compound  symmetry  case  method  remark  calculated band gap [eV]  experimental value
La₅Mg₆Sr(001) surface  Immm  8.4-Å-thick slab  HSE06 hybrid DFT  -  0.00  -
SnCrSrBaO₆  F4̄3m  -  HSE06 hybrid DFT  -  2.17  -
Ce4PaP5  I4/m  -  HSE06 hybrid DFT  -  0.00  -
ScNaFr₂Br₂Cl₄  I4/mmm  in the Fr₂AgScBr₂Cl₄ lattice  HSE06 hybrid DFT  -  5.02  -
CdNaP  F4̄3m  -  HSEsol  -  0.87  -
ZrHfB₃  Cmcm  -  r2SCAN meta-GGA  -  0.00  -
PaY₃Rb₃Se₈  R3̄m  -  r2SCAN+rVV10  -  0.73  -
Ga₅Pd  I4/mcm  [110]–[001] shear strain: +4.5%  DFT (PBEsol)  -  0.00  unstrained Ga5Pd (I4/mcm): band gap 0 eV (a metal, no gap)
LiCu₂Au  I4̄m2  in the AuCu₂Mg lattice  r2SCAN meta-GGA  -  0.00  -
AlNaTe₂  I4/mcm  -  M06-HF  -  6.64  -
Ni2In-type Rb2S  P63/mmc  -  HSE06 hybrid DFT  -  3.12  -
Mn₂GeSe₄ olivine  -  -  r2SCAN meta-GGA  -  0.60  -
In₂CeCs₂As₄  C2/m  -  HSE06 hybrid DFT  -  1.17  -
MnFe(PO4)2  Pmn21  -  HSE06 hybrid DFT  -  3.05  -
Cu₆Pd₆Ca  Immm  -  r2SCAN meta-GGA  -  0.00  -
Tm₃SbO₇  Cmcm  -  HSE06 hybrid DFT  4f levels left out  4.79  -
Ag₃SiF₇  Cm  -  DFT-LDA  -  0.96  -
TaCa₃N₃(001) surface  Cmcm  7.6-Å-thick slab  r2SCAN meta-GGA  -  0.29  -
γ-CuTi  P4/nmm  biaxial ε_∥ = +3%, (110) plane  HSE06 hybrid DFT  -  0.00  -
LaCs₃Br₆  C2/c  -  HSE06 hybrid DFT  -  5.36  -
LuBa₂O₃F  P4/nmm  -  PBE0  -  5.60  -
AlCl₃  R3̄  under an applied pressure of 3 GPa  DD-RSH-CAM  -  8.55  -
orthorhombic-I ZrO₂  Pbca  [010]–[001] shear strain: +1.5%  r2SCAN meta-GGA  -  4.26  unstrained ZrO2 (phase not stated): band gap 5.8 eV
TaOI2Br  C2/m  -  HSE06 hybrid DFT  -  1.97  -